Q: What does HSE06 + spin-orbit coupling give for electrons as charge carriers in CdIn₂SiAs₄ (space group I-42m)?
A: The peak relaxation-time-normalized power factor at 300 K is 0.96 ×10¹⁰ W/(m K² s), the peak relaxation-time-normalized power factor at 600 K is 2.6 ×10¹⁰ W/(m K² s) and the peak relaxation-time-normalized power factor at 900 K is 5.0 ×10¹⁰ W/(m K² s).

Q: What does DFT-r2SCAN give for Ca₃In₂Sn₄ (space group C2/m)?
A: The EFG tensor eigenvalue Vzz for In is 7.34 ×10²¹ V/m², the ηQ(In) is 0.56, the size of the In NMR quadrupolar coupling CQ is 137 MHz and the highest-frequency In NQR line is 22.2 MHz.

Task: estimate the DFT-HSE06 result for TiNiAl6 (space group C2) (-1.6% uniaxial strain along [100]).
Answer: density of states within about 0.4 eV of the Fermi energy 0.287 states/eV per atom, strain energy 1.890 meV per atom and stress along the uniaxial loading direction (positive for tension) -2.645 GPa

Task: estimate the DFT-r2SCAN result for Zn₂Ga₂Al₃ (space group C2/m).
Answer: EFG tensor eigenvalue Vzz for Zn -0.74 ×10²¹ V/m², ηQ(Zn) 0.64, size of the Zn NMR quadrupolar coupling CQ 2.20 MHz, highest-frequency Zn NQR line 0.617 MHz, EFG tensor eigenvalue Vzz for Ga -3.01 ×10²¹ V/m² and ηQ(Ga) 0.03

Task: estimate the DFT-r2SCAN result for PtNiAl₂ (space group Cm).
Answer: formation energy per atom -0.80 eV atom⁻¹

Task: estimate the DD-RSH-CAM result for wolframite indium niobate (at 2 GPa).
Answer: calculated band gap 6.08 eV

Q: What does r2SCAN+U give for Li₂YUF₈ (space group I-4)?
A: The F 2p PDOS per atom integrated over occupied states is 5.6 and the DOS-weighted average of E − E_VBM over occupied F 2p states is -6.96 eV.

Q: What does DFT-r2SCAN give for CuAu₁₂Zn₃ (space group P4/mmm)?
A: The spectral position of the reflectivity minimum is 520 nm and the dip reflectance is 41 %.

Task: estimate the DFT-r2SCAN result for F at an interstitial site (Fᵢ) in a-La₁₈.₁₈Si₁₈.₁₈O₆₃.₆₄ (at.%) (mean over sites, Fermi level at the valence band's top, against F2 molecules) (remark: the same calculation in HSE06 failed its lab check; a learned potential made the glass).
Answer: defect formation energy (q = 0) -1.90 eV and defect formation energy (q = -1) -1.53 eV

Q: What does optPBE-vdW give for a neutral Ru-site vacancy (VRu) (next to 3 Mo, 5 Ru and 4 W) in W₃Mo₃Ru₇ (space group R3m) (52-atom cell)?
A: The density of states within about 0.4 eV of the Fermi energy is 0.985 states/eV per atom.

Task: estimate the MACE-MPA-0+D3(BJ) (machine-learned potential) result for Zr₂Sn₃S₇Se₃ (space group P3m1).
Answer: stiffness matrix element C44 9.52 GPa and Poisson's ratio (Voigt–Reuss–Hill average) 0.255

Task: estimate the r2SCAN+U result for Mn₅O₈ (space group C2/m).
Answer: V/N 10.5 A^3/atom
In experiments on Mn5O8 (C2/m), the volume is 10.42 Å³/atom (diffraction).

Q: What does DFT-r2SCAN give for Zr₂FePdSb₂ (space group I-42d)?
A: The lattice vibrational free energy at 50 K is 31 meV per atom, the lattice vibrational free energy at 100 K is 28 meV per atom, the lattice vibrational free energy at 200 K is 11 meV per atom, the lattice vibrational free energy at 298 K is -18 meV per atom, the lattice vibrational free energy at 600 K is -147 meV per atom and the lattice vibrational free energy at 1000 K is -379 meV per atom.

Q: What does DFT-r2SCAN give for Ca8Rh2Ir (space group Cm)?
A: The Rh 4d PDOS per atom integrated over occupied states is 9.1, the occupied Rh 4d band center relative to the Fermi level is -1.73 eV, the Ir 5d PDOS per atom integrated over occupied states is 8.9 and the occupied Ir 5d band center relative to the Fermi level is -1.92 eV.

Task: estimate the r2SCAN+D3(BJ)-ATM result for a Ba atom occupying a La lattice site (BaLa) in orthorhombic lanthanum gallate (space group Pnma) (1 in 8).
Answer: total spin moment per cell 0.987 Bohr magnetons and highest spin magnetic moment among all atomic sites 0.096 Bohr magnetons

Task: estimate the DFT-r2SCAN result for Na₂Gd₂MgSi₄O₁₂F₂ (space group P2₁/c).
Answer: O 2p PDOS per atom integrated over occupied states 5.1, DOS-weighted average of E − E_VBM over occupied O 2p states -2.31 eV, F 2p PDOS per atom integrated over occupied states 5.7 and DOS-weighted average of E − E_VBM over occupied F 2p states -3.33 eV

Task: estimate the DFT-r2SCAN result for Na₂CuF₄ (space group P2₁/c).
Answer: me* 8.80 m₀

Q: What does r2SCAN with HSE06 band edges give for a Cu atom occupying an Y lattice site (CuY) in YAG garnet?
A: The ZPL for capture of a valence-band hole (initial charge state -2) is 4.08 eV, the Franck–Condon relaxation energy on hole trapping by the -2 charge state is 1.14 eV, the average phonon energy for hole capture in charge state -2 is 59 meV, the S (Huang–Rhys, lower bound) for h⁺ capture at q = -2 is 19.4, the crossing-point barrier for nonradiative multiphonon hole capture by the center in charge state -2 is 1.90 eV and the emission peak energy for radiative hole capture in charge state -2 is 2.94 eV.

Task: estimate the DFT-r2SCAN result for scheelite-type CaMoO4 (space group I41/a).
Answer: rms atomic displacement of calcium per Cartesian direction at 0 K 0.048 Å, rms atomic displacement of molybdenum per Cartesian direction at 0 K 0.035 Å and rms atomic displacement of oxygen per Cartesian direction at 0 K 0.060 Å

Task: estimate the DFT-r2SCAN result for the (10-1) facet of Y₃In₅S₁₂ (space group P2₁/m) (top layer a half-occupied layer of Y, then InS, from the bulk band edges).
Answer: surface IP 6.08 eV

Q: What does r2SCAN+rVV10 give for InGeTe₂ (space group R-3m)?
A: The current spin polarization (I_maj − I_min)/(I_maj + I_min) is 0.00 %, the rms Fermi velocity is 8.42 10⁵ m/s, the smallest principal value of the plasma frequency tensor is 5.00 eV, the resistivity × mean free path (ρλ) is 17.1 10⁻¹⁶ Ω m², the resistivity times electron mean free path along the axis where the product is smallest is 15.9 10⁻¹⁶ Ω m² and the resistivity × electron MFP, worst axis is 17.7 10⁻¹⁶ Ω m².

Task: estimate the DFT-HSE06 result for ZnNiGe₂O₆ (space group C2/c).
Answer: magnitude of the largest Ni magnetic moment within atomic spheres 1.73 Bohr magnetons

Task: estimate the LDA against the same mixture relaxed again result for layered perovskite Ca₃Ti₂O₇ (compare: mixture).
Answer: energy above the competing phase assemblage in the local-density approximation -9 meV per atom

Task: estimate the DFT-r2SCAN result for Ba₂Au₂Zn₃ (space group C2/m).
Answer: total DOS at the Fermi energy calculated with SOC 0.63 per eV per atom